Benchmark for monticellite (CaMgSiO4)

Density: calculated: DFT-r2SCAN 3.06 g/cm³; DFT-HSE06 3.05 g/cm³; PBE0 3.05 g/cm³; r2SCAN0 3.1 g/cm³; r2SCAN+rVV10 3.09 g/cm³ | lab: 3.116 g/cm³ (monticellite (olivine), single crystal, 298 K); 3.047 g/cm³ (298 K)
Transverse speed of sound: calculated: DFT-r2SCAN 4.39 km/s | lab: 3.96 km/s (monticellite)
Longitudinal speed of sound: calculated: DFT-r2SCAN 7.87 km/s | lab: 7.26 km/s (monticellite)
Formation energy: calculated: PBE0 -3.083 eV/atom; r2SCAN+D3 -3.262 eV/atom; vdW-DF-cx -3.08 eV/atom; DFT-PBE -2.953 eV/atom; rVV10 -3.13 eV/atom; BEEF-vdW -3.011 eV/atom; DFT-r2SCAN -3.217 eV/atom; SCAN -3.249 eV/atom; optB86b-vdW -3.134 eV/atom; DFT-PBEsol -3.031 eV/atom; DFT-HSE06 -3.07 eV/atom; vdW-DF3-opt2 -3.154 eV/atom; DFT (LDA) -3.304 eV/atom; r2SCAN+rVV10 -3.262 eV/atom | lab: -2250 kJ/mol, or -3.3314 eV/atom (formation enthalpy, monticellite, 298 K); -2251 kJ/mol, or -3.3329 eV/atom (formation enthalpy, monticellite, 298 K); -528.7 kcal/mol, or -3.275 eV/atom (formation enthalpy, monticellite, single crystal, 298 K); -2251.3 kJ/mol, or -3.3333 eV/atom (formation enthalpy, monticellite, 298 K)
Debye temperature: calculated: DFT-r2SCAN 634 K | lab: 570 K (monticellite, from elastic constants)
Heat capacity at 300 K: calculated: r2SCAN, quasi-harmonic to first order, at constant pressure, with the electrons' part, if any 123.2 J/(K mol CaMgSiO4); a learned potential, quasi-harmonic to first order, at constant pressure, on a structure that the potential relaxed and DFT didn't 121.8 J/(K mol CaMgSiO4) | lab: 29.4 cal/(mol K) (heat capacity, 298 K); 123 J/(mol K) (heat capacity, monticellite, 298 K); 29.45 cal/(mol K) (heat capacity, monticellite, 298 K)
Shear modulus: calculated: PBE0 58.9 GPa; r2SCAN0 62.1 GPa; PBE+D3 56 GPa; r2SCAN+D3 60.1 GPa; DFT (LDA) 60 GPa; optB88-vdW 56.8 GPa; SCAN 60.8 GPa; MS2 57.9 GPa; vdW-DF3-opt2 56.8 GPa; HSEsol 60.7 GPa; DFT-PBE 53.8 GPa; DFT-HSE06 58.8 GPa; DFT-r2SCAN 59 GPa; DFT-PBEsol 56.1 GPa | lab: 55.2 GPa (monticellite (olivine), single crystal, 298 K, isotropic average)
Volume: calculated: revPBE+D3 12.19 Å³/atom; r2SCAN+D4 12.04 Å³/atom; HSEsol 11.9 Å³/atom; DFT-PBEsol 12.11 Å³/atom; DFT-HSE06 12.19 Å³/atom; revTPSS 12.29 Å³/atom; B3LYP 12.42 Å³/atom; DFT-r2SCAN 12.14 Å³/atom; vdW-DF2 12.79 Å³/atom; PBE0 12.18 Å³/atom; DFT-PBE 12.52 Å³/atom; PBEsol, at 300 K with vibrations, on the crystal relaxed again in that 12.28 Å³/atom; r2SCANh 12.07 Å³/atom; DFT (LDA) 11.66 Å³/atom | lab: 12.20 Å³/atom (diffraction); 12.24 Å³/atom (diffraction)
Lattice thermal conductivity at 300 K: calculated: Boltzmann equation in the hybrid HSE06, by the Boltzmann equation in HSE06 5.97 W/(m K); DFT-r2SCAN 6.8 W/(m K); Boltzmann equation in the hybrid HSE06 5.96 W/(m K); Boltzmann equation in r2SCAN 6.83 W/(m K); Boltzmann equation in PBEsol 6.52 W/(m K) | lab: 3.18 W/(m K) (thermal conductivity, monticellite, 298 K); 3.31 W/(m K) (thermal conductivity, polycrystal, 98.3% dense, 308 K, steady state on a machined disk); 3.19 W/(m K) (thermal conductivity, monticellite, 298 K)
Bulk modulus: calculated: HSE06+D3 116 GPa; r2SCAN0 116 GPa; PBE0 108 GPa; RPA, on the r2SCAN structure 110 GPa; DFT-HSE06 108 GPa; vdW-DF2 98.9 GPa; DFT-PBEsol 107 GPa; HSEsol 114 GPa; r2SCAN+rVV10 114 GPa; DFT-r2SCAN 111 GPa; B3LYP 104 GPa; LAK 113 GPa; vdW-DF3-opt2 107 GPa; DFT-PBE 99.1 GPa | lab: 113 GPa (olivine, single crystal, 300 K, isothermal, K' fixed at 4, natural sample with minor Fe, high-pressure X-ray diffraction); 113.4 GPa (monticellite, 298 K)